Formula & Symmetry & Case & expt. & Theory & Remark & Result \\
\hline
TiMoN & #156 & - & - & TPSS & - & V/N 12.2 Å³ per atom \\
KLiY2Se4 & #63 & - & - & r²SCAN+rVV10 & - & formation energy -1.99 eV per atom \\
cubic BAs & #216 & - & volume = 13.63 Å³/atom (diffraction) & GFN1-xTB (tight binding) & - & V/N 13.1 Å³ per atom \\
fluorite-type AuIn2 & - & uniaxially strained by -0.5% along [001] & - & r²SCAN & - & D(E) averaged from about 0.2 eV below to about 0.2 eV above EF 0.329 states/eV per atom; mean Fermi velocity ⟨vF⟩ 12.14 10⁵ m/s; E_strained − E_unstrained -0.003 meV per atom; uniaxial stress σ (positive in tension) -0.113 GPa \\
NbC & #187 & at the lattice parameters of WC & - & r²SCAN & - & resistivity–mean free path product in the basal plane 6.565 10⁻¹⁶ Ω m²; out-of-plane (c-axis) ρλ product 7.216 10⁻¹⁶ Ω m² \\
Cs2Po & Fm-3m & - & - & r²SCAN+rVV10 & - & formation energy -1.11 eV per atom \\
Ge2STe & Cm & - & - & PBEsol & doubtful & mh* (harmonic average over directions) 0.071 m_0 \\
Na2CuAuBr6 & #1 & - & - & HSE06 & - & calculated lowest direct bandgap 1.14 eV \\
Co7Mn2Se8 & I-4m2 & - & - & r²SCAN & - & V/N 20.6 Å³ per atom \\
ZrGeTe & #129 & - & band gap = 0 eV (tetragonal ZrSiS-type (PbFCl-type), metallic, no gap) & r²SCAN+rVV10 & - & calculated VBM–CBM gap 0.00 eV \\
Cd2Zn3SeTe4 & #160 & under an applied pressure of 0.5 GPa & - & B3LYP & - & calculated VBM–CBM gap 1.65 eV \\
TiRhAl2 & #123 & - & - & r²SCAN & - & lowest zone-center optical phonon frequency (negative if imaginary) 152.3 1/cm; phonon contribution to the basal-plane electrical resistivity at 300 K 20.17 micro-ohm cm; phonon-limited resistivity along the c axis at 300 K 31.76 micro-ohm cm; electron-phonon mass enhancement parameter λ 0.502; electron MFP at 300 K 5.704 nm \\
A15 V3Si & - & under an applied pressure of 12 GPa & V3Si (Pm-3n) at ambient pressure: volume = 13.24 Å³/atom (diffraction) & PBEsol & - & V/N 11.9 Å³ per atom \\
Cs2SrThO4 & #10 & - & - & HSE06 & - & calculated VBM–CBM gap 3.70 eV \\
Ni3B & #62 & uniaxially strained by +2.4% along [010] & Ni3B (Pnma): a = 5.227, b = 6.613, c = 4.39 Å (powder XRD, on the paper's own axes); unstrained Ni3B (orthorhombic, Pnma): density = 8.2 g/cm³ (theoretical density) & r²SCAN & - & lattice parameter a 5.107 Å; length of lattice vector b 6.714 Å; c-axis length 4.308 Å; ρ 8.406 g cm⁻³; nearest-neighbor distance averaged over all atoms 2.003 Å; shortest B–X distance (X in the first shell) 2.001 Å \\
2H-SiC & P63mc & -1% biaxial strain in the (10-10) plane & - & PET-OMat-S+D3(BJ) (machine-learned potential) & - & E_strained − E_unstrained 3.580 meV per atom; average in-plane normal stress (+ tensile, − compressive) -5.688 GPa \\
Nb2VN3 & #187 & - & - & r²SCAN & - & D(E) averaged from about 0.2 eV below to about 0.2 eV above EF 0.107 states/eV per atom \\
AlBNP & #160 & shear strain of +1.5% between the [1-100] and [0001] directions & - & PBE0@PBE & - & calculated minimum direct energy gap 3.192 eV \\
YbZnGe & #186 & - & - & phonons alone in r²SCAN, at 300 K & - & electronic mean free path ℓ at T = 300 K calculated with r²SCAN 17.1 nm \\
AgHg2Au3S4 & #2 & - & - & r²SCAN+rVV10 & - & calculated VBM–CBM gap 0.64 eV \\
BaTiO3 & #160 & - & BaTiO3 (P4mm): band gap = 3.1 eV (undoped, approximate) & r²SCAN & - & calculated VBM–CBM gap 2.89 eV \\
Rb4BaSrAg2 & #156 & - & - & r²SCAN+rVV10 & - & V/N 62.2 Å³ per atom \\
WMoSe2Te2 & #156 & neutral Mo_{Te} center (next to 3 W), calculated in a cell of 24 atoms & - & vdW-DF2 & - & total spin magnetic moment of the cell 2 μB; largest atomic spin magnetic moment 1.257 μB \\
CuAuSe4 & P21/m & - & - & r²SCAN & - & ρ 7.06 g cm⁻³; formation energy with respect to competing phases -6 meV per atom; E_coh 3.02 eV per atom \\
TaMo2 & #139 & - & - & PBEsol & - & D(E) averaged from about 0.2 eV below to about 0.2 eV above EF 0.418 states/eV per atom; mean Fermi velocity ⟨vF⟩ 8.165 10⁵ m/s; Voigt–Reuss–Hill shear modulus 116.1 GPa; Hill Young's modulus EH 303.1 GPa; elastic constant C11 457.0 GPa; elastic constant C12 162.7 GPa \\
AuTl & P6/mmm & - & - & r²SCAN & - & ρ 12.69 g cm⁻³; E_coh 2.70 eV per atom; Fermi-level density of states 0.295 per eV per atom \\
BeZn2Se3 & #119 & - & BeZn2Se3 (alloy, F-43m): highest zone-centre phonon = 466 cm⁻¹ (Raman backscattering) & PET-OMAD-S (machine-learned potential) & without LO-TO splitting & maximum zone-center phonon frequency (no LO-TO splitting) 505 1/cm \\
HfMoSi & #189 & - & - & r²SCAN & - & α_sol (flat surface) 49 %; plasmonic quality factor −ε1/ε2 at 633 nm 0.00; reflectance at 633 nm 48 % \\
Rh2Ge & #62 & (101) surface & - & r²SCAN & - & work function Φ 4.76 eV \\
cubic Laves phase LaAl2 & Fd-3m & at 1.5 GPa & LaAl2 (Fd-3m) at ambient pressure: band gap = 0 eV (a metal, no gap) & PBEsol & - & calculated VBM–CBM gap 0.00 eV \\
Ca2ScRh3 & #166 & - & - & PBE & - & magnetization M 0.00 μB/atom \\
NaNbWO6 & R3 & - & - & r²SCAN & - & formation energy -2.51 eV per atom \\